{"compound": "Sn2(BO3)Br", "space_group": "#150", "system": "gap: HSE06, wavelength: 589, thickness: 500", "method": "an independent-particle absorption spectrum (r2SCAN+rVV10, shifted to HSE06's gap)", "theoretical energy of the absorption threshold above the fundamental gap [eV]": 0.23, "polarization-dependent absorption edge shift [eV]": 0.02, "α(589 nm) [per μm]": 0.00, "photovoltaic efficiency limit for an absorber thickness of 500 nm [%]": 1.2, "RI at 589 nm": 2.28, "Δn(589 nm)": 0.116}
{"compound": "CsSbB2O6", "space_group": "#33", "method": "HSE06, on the structure from r2SCAN, of the electrons alone, at long wavelengths", "HSE06 refractive index": 1.701, "HSE06-calculated refractive-index anisotropy Δn": 0.069}
{"compound": "aluminum vanadate", "space_group": "#14", "method": "r²SCAN", "theoretical density [g/cm3]": 2.37, "energy relative to the most stable decomposition products [meV per atom]": 36, "cohesive energy [eV atom⁻¹]": 6.09}
{"compound": "RbSbO2", "space_group": "C2/c", "method": "HSE", "theoretical smallest direct band-gap energy Eg,dir [eV]": 3.32, "theoretical density [g/cm3]": 4.55}
{"compound": "D019 ZrNi3", "method": "PW91", "enthalpy of formation [eV atom⁻¹]": -0.5}
{"compound": "niobium rhodium carbide Nb5Rh3C", "space_group": "#193", "method": "r²SCAN", "V/N [Å³/atom]": 15}
{"compound": "iron chromium oxide Fe4CrO8", "space_group": "#160", "method": "r2SCAN+U", "enthalpy of formation [eV atom⁻¹]": -1.7}
{"compound": "rubidium zirconium arsenide Rb2ZrAs2", "space_group": "#72", "system": "gap: HSE06, wavelength: 589, thickness: 500", "method": "r2SCAN+rVV10", "theoretical Kane energy parameter of the lowest vertical band-to-band transition [eV]": 0.00}
{"compound": "aluminum phosphate", "space_group": "#63", "method": "HSE", "magnetization M [μB per atom]": 0.0}
{"compound": "potassium tritelluride", "space_group": "#71", "system": "start: r²SCAN", "method": "G₀W₀@r2SCAN", "lowest direct r2SCAN+G0W0 bandgap [eV]": 1.55, "r2SCAN-based G0W0 direct–fundamental gap difference [eV]": 0.20}
{"compound": "LaAl2Ge2", "space_group": "P-3m1", "system": "-2% uniaxial strain along [0001]", "method": "GGA-PBEsol", "V/N [Å³/atom]": 22, "expt.": "unstrained LaAl2Ge2 (P-3m1): volume 22.43 Å³/atom (diffraction)"}
{"compound": "rock salt magnesium oxide", "system": "(001) plane strained biaxially by -1.5%, remaining dimensions unchanged", "method": "vdW-DF-cx", "strain energy [meV per atom]": 4.968, "mean in-plane normal stress in the tension-positive convention [GPa]": -6.026}
{"compound": "Li2MgGeS4", "space_group": "#31", "method": "GGA-PBE", "enthalpy of formation [eV atom⁻¹]": -1.1}
{"compound": "intermetallic Tm2Ag4Zn3", "space_group": "#12", "method": "a learned potential, quasi-harmonic to first order, on a structure that the potential relaxed and DFT didn't", "average linear thermal expansion coefficient at room temperature (machine-learning potential) [ppm/°C]": 17.0, "linear thermal expansivity α averaged over 300–1000 K with a machine-learned force field [ppm/°C]": 17.3, "MLIP-predicted mode-averaged Gruneisen parameter at room temperature": 2.05, "(∂P/∂T)_V at room temperature from a machine-learned interatomic potential [MPa/K]": 4.56}
{"compound": "rhodium palladium hydride RhPd2H5", "space_group": "#156", "method": "r²SCAN", "net Bader charge of hydrogen [e]": -0.13}
{"compound": "intermetallic LiCuAl2", "space_group": "#65", "method": "r²SCAN", "enthalpy of formation [eV atom⁻¹]": -0.2}
{"compound": "PbBeGeO4", "space_group": "#82", "method": "HSE06, of the electrons alone, at long wavelengths", "RI": 1.927, "optical anisotropy Δn": 0.040}
{"compound": "chromium(II) selenide", "space_group": "#131", "method": "r2SCAN+rVV10", "theoretical density [g/cm3]": 4.63, "cohesive energy [eV atom⁻¹]": 3.76, "expt.": "CrSe (P63/mmc): density 6.1 g/cm³"}
{"compound": "GaBAsSb", "space_group": "#160", "system": "under biaxial strain of +0.8% in the (0001) plane", "method": "HSE06@PBE", "theoretical Eg [eV]": 1.3}
{"compound": "hcp rhenium", "space_group": "#194", "system": "(0001) plane strained biaxially by +2.4%, remaining dimensions unchanged", "method": "GGA-PBEsol", "min. optical phonon freq. at Γ (imag. as negative) [1/cm]": 66.17, "phonon-limited basal-plane resistivity at room temperature [micro-ohm cm]": 23.98, "c-axis resistivity due to electron-phonon scattering at room temperature [micro-ohm cm]": 16.66, "λep": 0.936, "mean free path le of conduction electrons at room temperature [nm]": 3.440, "expt.": "unstrained Re (P63/mmc): resistivity 17.5 μΩ cm (single crystal, in the basal plane, 275 K), electron–phonon coupling constant 0.46 (by McMillan's formula, McMillan formula from Tc and Debye temperature); unstrained Re (hcp, P63/mmc): resistivity 17.63 μΩ cm (single crystal, along c, 300 K)"}
{"compound": "CaMnTc2O6", "space_group": "R3", "method": "HSE", "theoretical smallest direct band-gap energy Eg,dir [eV]": 2.70}
{"compound": "calcium aluminum telluride CaAl2Te4", "space_group": "#97", "method": "r2SCAN+rVV10", "theoretical density [g/cm3]": 4.58, "energy relative to the most stable decomposition products [meV per atom]": 27, "cohesive energy [eV atom⁻¹]": 3.72}
{"compound": "LaIrGe", "space_group": "I41md", "method": "r²SCAN", "V/N [Å³/atom]": 23}
{"compound": "calcium zirconium titanium oxide Ca2ZrTiO6", "space_group": "#38", "method": "GGA-PBEsol", "theoretical density [g/cm3]": 4.050, "average distance from each atom to its closest neighbor [Å]": 1.983, "cell parameter a [Å]": 7.830, "cell length b [Å]": 5.619, "c-axis lattice parameter [Å]": 5.876, "mean bond length between the Ca site and its 12 nearest neighbours [Å]": 2.849}
{"compound": "MgHgP2S6", "space_group": "#146", "method": "r2SCAN+rVV10", "enthalpy of formation [eV atom⁻¹]": -0.6}
{"compound": "lutetium titanium niobium carbide Lu2TiNbC4", "space_group": "#10", "method": "a learned potential, quasi-harmonic to first order, on a structure that the potential relaxed and DFT didn't", "average linear thermal expansion coefficient at room temperature (machine-learning potential) [ppm/°C]": 7.1, "linear thermal expansivity α averaged over 300–1000 K with a machine-learned force field [ppm/°C]": 8.3, "MLIP-predicted mode-averaged Gruneisen parameter at room temperature": 1.72, "(∂P/∂T)_V at room temperature from a machine-learned interatomic potential [MPa/K]": 4.44}
{"compound": "Cs2PtI6", "space_group": "Fm-3m", "method": "r2SCAN with spin-orbit coupling", "r²SCAN spin-splitting energy ΔE at the CBM [meV]": 0.000, "VB-edge spin splitting Δv from r2SCAN [meV]": 0.000, "linear-in-k spin-splitting parameter of the conduction band edge from r²SCAN [eV Å]": 0.00, "linear spin-splitting coefficient at the valence band maximum (r2SCAN) [eV Å]": 0.00}
{"compound": "silicon (111) surface strained by +1.2% with fluorine on two-thirds of its sites and chlorine on the rest", "method": "VASP (PBE)", "remark": "counted from the hydrogen-terminated face", "change in surface stress (Δf) [N/m]": -0.265}
{"compound": "lanthanum ruthenium antimonide LaRuSb", "space_group": "#198", "method": "r²SCAN", "theoretical density [g/cm3]": 7.29, "cohesive energy [eV atom⁻¹]": 4.89, "N(EF) [per eV per atom]": 0.385}
{"compound": "BiOAt", "space_group": "#62", "method": "HSE", "theoretical smallest direct band-gap energy Eg,dir [eV]": 2.25}
{"compound": "Mg8SiGe3", "space_group": "Pm-3m", "method": "r²SCAN", "average electron effective mass [m_e]": 0.24}
{"compound": "intermetallic Mg4HgIn", "space_group": "#38", "method": "r²SCAN", "magnetization M [μB per atom]": 0.0}